Calculated properties

According to r2SCAN, K₄O₃Pb in P1̄ has an average volume per atom of 22.8 A^3/atom. In the lab, K4O3Pb (Pbca) shows a volume of 21.81 Å³/atom (diffraction).
According to r2SCAN+rVV10, double perovskite Br₆Cs₂NaSc has a theoretical density of 4.08 g/cc, a decomposition energy (negative if stable) of -12 meV per atom and an energy of cohesion of 3.61 eV atom⁻¹.
At the PBE+D3(BJ) level, a two-dimensional (2D) nanosheet of Hf₃Se₈V in C2/m (2-layer slab) (remark: doubtful) shows a cleavage energy Ecl of 0.49 J/m2.
At the PBE+D3(BJ) level, aluminum incorporated on the zinc sublattice (site 2 of 2) in CdMgS₄Zn₂ in R3m (1/8 substitution) (remark: doubtful: it includes the strain energy of another functional's geometry) shows a ΔE_sub of 0.75 eV.
At the mBJ level, zinc-blende Si₀.₅Ge₀.₅ (at p = 2 GPa) shows a hole eff. mass (directional harmonic avg.) of 0.195 m₀.
At the revTPSS level, cubic GaP (+1.6% (001) biaxial strain, out-of-plane dimension fixed) shows a hole eff. mass (directional harmonic avg.) of 0.200 m₀, a strain energy per atom of 5.506 meV per atom and a mean in-plane stress (negative in compression) of 2.820 GPa. In experiments on unstrained GaP (F-43m), the hole mass is 0.5 m_e (mean value).
According to HSE06, otavite (CCdO₃) has a computed smallest valence-to-conduction band separation at the same k-point of 5.63 eV.
According to r2SCAN+rVV10, BiBrGd₄O₄ in P4₂/mmc has a theoretical density of 8.30 g/cc, an energy of cohesion of 6.34 eV atom⁻¹ and a total density of states (TDOS) at EF of 0.113 per eV per atom.
According to PBEsol, In₃MgSr in I4̄m2 has a ρ_max/ρ_min over crystal directions of 2.01, an intrinsic (phonon-limited) resistivity along the easy transport direction at 300 K of 17.32 micro-ohm cm, a square-wire resistivity ρ (w = 8 nm, T = 300 K) of 37.1 micro-ohm cm, a τ_Drude(300 K) of 13.0 fs, a PBEsol plasma energy of 4.25 eV and a Ziman resistivity ρe-ph at T = 77 K of 4.46 micro-ohm cm.
According to LDA, Ga₂N₃Sc in I4̄m2 has a computed lowest direct band-gap energy E_dir of 2.432 eV.
According to SCAN, LuTaO4 in Cmmm (remark: doubtful) has an effective mass of electrons of 0.92 m₀.
At the r2SCAN level, Ba₃O₉W₂ in P6₃/mmc shows a total magnetic moment per atom of 0.00 Bohr magnetons per atom.
At the r2SCAN level, Al₃CuHf₃Pd₂ in P6̄2m shows a theoretical density of 9.74 g/cc, a decomposition energy (negative if stable) of 9 meV per atom, an energy of cohesion of 5.30 eV atom⁻¹ and a total density of states (TDOS) at EF of 0.40 per eV per atom.
According to r2SCAN, ScInN2 in R-3m (at 6 GPa) has a lowest q = 0 optical phonon frequency ν_opt (minus sign if imaginary) of 149.7 cm-1, an average high-frequency dielectric constant of 7.975, a directionally averaged long-wavelength refractive index of 2.824 and a refractive index difference ne − no of -0.080.
According to r2SCAN+U, F₆NiTi in P3̄1c has a maximum altermagnetic spin splitting of 0.05 eV and an energy of the lowest non-altermagnetic order relative to the lowest altermagnetic order of 0.0 meV per magnetic atom.
According to PBEsol, NaOs₂Si₂ in I4/mmm has a square-wire resistivity ρ (w = 8 nm, T = 300 K) of 21.8 micro-ohm cm.